Simulation summary

We ran GGA-PBEsol on rock-salt LaS [Fm$\bar{3}$m] (+2% biaxial strain parallel to (001), zero out-of-plane strain) and found that its D(E) averaged from about 0.2 eV below to about 0.2 eV above E$_F$ is 0.590 states/eV per atom, its mean magnitude of the group velocity on the Fermi surface is 6.728 10⁵ m/s, its ħω_p (directional average) is 5.654 eV, its unscreened plasma energy in the basal plane is 5.580 eV, its ħω_p,c is 5.800 eV and its directionally averaged resistivity–mean free path product is 11.38 10⁻¹⁶ Ω m².

We ran GGA-PBEsol on platinum silicide (Pt$_2$Si) [I4/mmm] (at a pressure of 6 GPa) and found that its D(E) averaged from about 0.2 eV below to about 0.2 eV above E$_F$ is 0.247 states/eV per atom, its mean magnitude of the group velocity on the Fermi surface is 10.42 10⁵ m/s, its ħω_p (directional average) is 7.305 eV, its unscreened plasma energy in the basal plane is 6.101 eV, its ħω_p,c is 9.254 eV and its directionally averaged resistivity–mean free path product is 10.70 10⁻¹⁶ Ω m².

We ran GGA-PBEsol on Nb4Al2CN [P-3m1] and found that its D(E) averaged from about 0.2 eV below to about 0.2 eV above E$_F$ is 0.404 states/eV per atom, its arithmetic mean of the Voigt and Reuss shear moduli is 99.19 GPa, its VRH-averaged elastic modulus E is 251.3 GPa, its elastic modulus C$_{11}$ is 279.0 GPa, its elastic modulus C$_{12}$ is 71.35 GPa and its elastic modulus C$_{13}$ is 166.0 GPa.

When scandium gold germanide (ScAuGe) [P6$_3$mc] is calculated with GGA-PBEsol (remark: doubtful), the D(E) averaged from about 0.2 eV below to about 0.2 eV above E$_F$ is 0.184 states/eV per atom.

When rock-salt AsSc [Fm$\bar{3}$m] is calculated with r²SCAN, the D(E) averaged from about 0.2 eV below to about 0.2 eV above E$_F$ is 0.108 states/eV per atom, the arithmetic mean of the Voigt and Reuss shear moduli is 61.29 GPa, the VRH-averaged elastic modulus E is 150.5 GPa, the elastic modulus C$_{11}$ is 205.0 GPa, the elastic modulus C$_{12}$ is 35.50 GPa and the elastic modulus C$_{44}$ is 49.23 GPa.

When intermetallic AgCuRu [P3m1] (in the unit cell of AgCuAl) is calculated with r²SCAN, the D(E) averaged from about 0.2 eV below to about 0.2 eV above E$_F$ is 0.994 states/eV per atom, the mean magnitude of the group velocity on the Fermi surface is 3.750 10⁵ m/s, the ħω_p (directional average) is 5.787 eV, the unscreened plasma energy in the basal plane is 6.261 eV, the ħω_p,c is 4.698 eV and the directionally averaged resistivity–mean free path product is 7.236 10⁻¹⁶ Ω m².

We ran r²SCAN on rock-salt SY (ε$_{biax}$ = +1.6% in the (001) plane) and found that its D(E) averaged from about 0.2 eV below to about 0.2 eV above E$_F$ is 0.451 states/eV per atom, its mean magnitude of the group velocity on the Fermi surface is 8.773 10⁵ m/s, its ħω_p (directional average) is 6.724 eV, its unscreened plasma energy in the basal plane is 6.655 eV, its ħω_p,c is 6.859 eV and its directionally averaged resistivity–mean free path product is 10.16 10⁻¹⁶ Ω m².

When intermetallic NbTiMo$_2$ [Cmmm] (in the unit cell of NbWMo$_2$) is calculated with revTPSS, the D(E) averaged from about 0.2 eV below to about 0.2 eV above E$_F$ is 1.078 states/eV per atom and the mean magnitude of the group velocity on the Fermi surface is 3.997 10⁵ m/s.

When magnesium aluminum silicide (MgAlSi) [P4/nmm] (in the unit cell of NaAlSi) is calculated with PBE+D3(BJ), the D(E) averaged from about 0.2 eV below to about 0.2 eV above E$_F$ is 0.405 states/eV per atom.

We ran DFT-LDA on OPb$_4$Sb$_2$ [I4/mmm] (remark: doubtful) and found that its D(E) averaged from about 0.2 eV below to about 0.2 eV above E$_F$ is 0.121 states/eV per atom.

When α-Sn [Fd$\bar{3}$m] (-1% [111] uniaxial strain) is calculated with r²SCAN, the D(E) averaged from about 0.2 eV below to about 0.2 eV above E$_F$ is 0.030 states/eV per atom, the strain energy per atom is 0.817 meV per atom and the tension-positive uniaxial stress is -0.730 GPa.

We ran AM05 on scandium indium nitride (Sc$_3$InN) [Pm$\bar{3}$m] (in the unit cell of La$_3$InN) and found that its D(E) averaged from about 0.2 eV below to about 0.2 eV above E$_F$ is 0.795 states/eV per atom.

We ran GGA-PBE on intermetallic TaAl$_3$ [P4/mmm] and found that its D(E) averaged from about 0.2 eV below to about 0.2 eV above E$_F$ is 0.403 states/eV per atom and its mean magnitude of the group velocity on the Fermi surface is 5.984 10⁵ m/s.

When a two-dimensional (2D) nanosheet of iron bromide (FeBr$_2$) (parallel-stacked bilayer, Br on top of Br) is calculated with DFT-LDA, the D(E) averaged from about 0.2 eV below to about 0.2 eV above E$_F$ is 1.240 states/eV per atom, the spin polarization near E$_F$ is -100 % and the largest atomic spin magnetic moment is 3.330 Bohr magnetons.

When tungsten boride (WB) [P$\bar{6}$m2] is calculated with GGA-PBEsol, the D(E) averaged from about 0.2 eV below to about 0.2 eV above E$_F$ is 0.843 states/eV per atom, the mean magnitude of the group velocity on the Fermi surface is 4.296 10⁵ m/s, the arithmetic mean of the Voigt and Reuss shear moduli is 86.05 GPa, the VRH-averaged elastic modulus E is 236.1 GPa, the elastic modulus C$_{11}$ is 398.3 GPa and the elastic modulus C$_{12}$ is 265.1 GPa. Experiment gives WB (β, orthorhombic Bf CrB-type, Cmcm) a Young's modulus of 608 GPa.

We ran rSCAN on ZnSe [P63/mmc] (remark: doubtful) and found that its D(E) averaged from about 0.2 eV below to about 0.2 eV above E$_F$ is 0.033 states/eV per atom.

When rock-salt HfN (+1.6% [110] uniaxial strain) is calculated with LDA (VWN), the D(E) averaged from about 0.2 eV below to about 0.2 eV above E$_F$ is 0.302 states/eV per atom, the mean magnitude of the group velocity on the Fermi surface is 10.89 10⁵ m/s, the ħω_p (directional average) is 9.217 eV and the directionally averaged resistivity–mean free path product is 6.537 10⁻¹⁶ Ω m². As measured, HfN (Fm-3m) has a plasma energy of 8.01 eV (film, 295 K, Drude-Lorentz fit to published optical spectra).

We ran GGA-PBEsol on RuAl [Pm-3m] (on the lattice of NiAl) and found that its D(E) averaged from about 0.2 eV below to about 0.2 eV above E$_F$ is 0.654 states/eV per atom, its mean magnitude of the group velocity on the Fermi surface is 6.534 10⁵ m/s, its arithmetic mean of the Voigt and Reuss shear moduli is 166.2 GPa, its VRH-averaged elastic modulus E is 431.9 GPa, its elastic modulus C$_{11}$ is 530.6 GPa and its elastic modulus C$_{12}$ is 272.6 GPa. When unstrained RuAl (Pm-3m) is measured, the shear modulus is 106 GPa (polycrystal, experimental column of Table 8) and the Young's modulus is 267 GPa.

We ran PW91 on F$_2$NbS [P4/mmm] and found that its D(E) averaged from about 0.2 eV below to about 0.2 eV above E$_F$ is 0.467 states/eV per atom and its mean magnitude of the group velocity on the Fermi surface is 4.948 10⁵ m/s.

When SnReS3Se [P3m1] is calculated with PBE+D3(BJ), the D(E) averaged from about 0.2 eV below to about 0.2 eV above E$_F$ is 0.492 states/eV per atom.

We ran r²SCAN on tantalum titanium carbide (TaTiC) [P3m1] and found that its D(E) averaged from about 0.2 eV below to about 0.2 eV above E$_F$ is 0.892 states/eV per atom, its mean magnitude of the group velocity on the Fermi surface is 2.884 10⁵ m/s, its ħω_p (directional average) is 4.411 eV, its unscreened plasma energy in the basal plane is 4.321 eV, its ħω_p,c is 4.587 eV and its directionally averaged resistivity–mean free path product is 8.354 10⁻¹⁶ Ω m².

We ran GGA-PBEsol on fluorite-type H$_2$La [Fm$\bar{3}$m] (ε$_{biax}$ = +0.5% in the (001) plane) and found that its D(E) averaged from about 0.2 eV below to about 0.2 eV above E$_F$ is 0.320 states/eV per atom, its mean magnitude of the group velocity on the Fermi surface is 5.050 10⁵ m/s, its ħω_p (directional average) is 3.922 eV, its unscreened plasma energy in the basal plane is 3.899 eV, its ħω_p,c is 3.968 eV and its directionally averaged resistivity–mean free path product is 16.85 10⁻¹⁶ Ω m². When H2La (Fm-3m) is measured, the plasma energy is 3.88 eV (film, ellipsometry).

We ran optB86b-vdW on a two-dimensional (2D) nanosheet of SSnTe and found that its D(E) averaged from about 0.2 eV below to about 0.2 eV above E$_F$ is 0.427 states/eV per atom.

When AsNbSi [P4/nmm] (ε$_{biax}$ = -2.4% in the (001) plane) is calculated with GGA-PBE, the D(E) averaged from about 0.2 eV below to about 0.2 eV above E$_F$ is 0.199 states/eV per atom, the strain energy per atom is 21.31 meV per atom and the direction-averaged in-plane stress σ$_{ip}$ (positive for tension) is -8.907 GPa.

When titanium molybdenum nitride (TiMoN) [I4$_1$md] is calculated with GGA-PBE, the D(E) averaged from about 0.2 eV below to about 0.2 eV above E$_F$ is 0.823 states/eV per atom.

When intermetallic Ir$_2$RhAg [P3m1] is calculated with GGA-PBE, the D(E) averaged from about 0.2 eV below to about 0.2 eV above E$_F$ is 1.028 states/eV per atom and the mean magnitude of the group velocity on the Fermi surface is 4.314 10⁵ m/s.

When intermetallic Li$_3$Ga$_2$ [R$\bar{3}$m] is calculated with RPBE, the D(E) averaged from about 0.2 eV below to about 0.2 eV above E$_F$ is 0.199 states/eV per atom.

We ran LDA (VWN) on yttrium ruthenium phosphide (YRu$_2$P$_2$) [I4/mmm] (-1% [001] uniaxial strain) and found that its D(E) averaged from about 0.2 eV below to about 0.2 eV above E$_F$ is 0.372 states/eV per atom.

When AgH$_2$LiO$_2$ [Pm] is calculated with GGA-PBE, the D(E) averaged from about 0.2 eV below to about 0.2 eV above E$_F$ is 0.024 states/eV per atom.

When hcp Hf [P63/mmc] is calculated with revPBE, the D(E) averaged from about 0.2 eV below to about 0.2 eV above E$_F$ is 0.778 states/eV per atom, the mean magnitude of the group velocity on the Fermi surface is 4.085 10⁵ m/s, the ħω_p (directional average) is 4.137 eV, the unscreened plasma energy in the basal plane is 4.096 eV, the ħω_p,c is 4.218 eV and the directionally averaged resistivity–mean free path product is 14.02 10⁻¹⁶ Ω m².

When intermetallic MoRu$_2$Al [Fm$\bar{3}$m] is calculated with r²SCAN, the D(E) averaged from about 0.2 eV below to about 0.2 eV above E$_F$ is 1.145 states/eV per atom and the mean magnitude of the group velocity on the Fermi surface is 2.306 10⁵ m/s.

When vanadium nitride (VN) [P$\bar{6}$m2] (in the unit cell of TaN) is calculated with RPBE+SOC (remark: doubtful), the D(E) averaged from about 0.2 eV below to about 0.2 eV above E$_F$ is 0.200 states/eV per atom.